Experimental results

composition & method & unit-cell volume [Å³] \\
\hline
Er2SiO5 (P21/c, Z = 4, diffraction) & experiment & 393.1 \\
KPb2C2O6F (P63/mmc, 24 atoms per cell, 296 K, diffraction) & experiment & 338.9 \\
KZrCuF7 (Cmcm, Z = 8, diffraction) & experiment & 1071 \\
Ga2Th (α-Si2Th type, I41/amd, 12 atoms per cell) & experiment & 265.2 \\
Mg (hcp, P63/mmc, 2 atoms per cell) & experiment & 46.45 \\
UCu5 (C15b, F-43m, 24 atoms per cell) & experiment & 347.4 \\
C3H2N2 (P-1, Z = 6, 173 K, diffraction) & experiment & 424.6 \\
Nb5Si3 (I4/mcm, Z = 4, diffraction) & experiment & 513 \\
ZnO (P63mc, Z = 2) & experiment & 47.65 \\
ZrCr2 (hexagonal, P63/mmc, Z = 4) & experiment & 185.7 \\
C10H11BrO (P21, 46 atoms per cell, 100 K, diffraction) & experiment & 453.6 \\
CuI (α (zincblende), F-43m, Z = 4, high-temperature phase, stable 440-602 C, high-temperature X-ray diffraction) & experiment & 232.6 \\
NbSe2 (4H, P63/mmc, Z = 4, phase reported at Nb excess x 0.05-0.17) & experiment & 258.7 \\
NbSe2 (CdI2 type, P-3m1, 3 atoms per cell, listed with 1050 C) & experiment & 67.88 \\
TlCl (CsCl type, Pm-3m, 2 atoms per cell) & experiment & 56.49 \\
NbC (fcc, Fm-3m, Z = 4) & experiment & 88.72 \\
La (α hcp, P63/mmc, 4 atoms per cell) & experiment & 149.7 \\
Ni3S2 (heazelwoodite, rhombohedral, R32, hexagonal axes, Z = 3) & experiment & 204 \\
Ce3Sn13Rh4 (Pm-3n, Z = 2, diffraction) & experiment & 914.9 \\
PbBi4Te4S3 (trigonal, P-3m1, 12 atoms per cell) & experiment & 360 \\
C7H4NO4 (P-1, 32 atoms per cell, 296 K, diffraction) & experiment & 330.2 \\
SrPtSb (ordered AlB2 type, P-6m2, Z = 1) & experiment & 79.18 \\
Zr3In (Pm-3m, 4 atoms per cell, diffraction) & experiment & 88.72 \\
YbOBr (P4/nmm, 6 atoms per cell) & experiment & 119.5 \\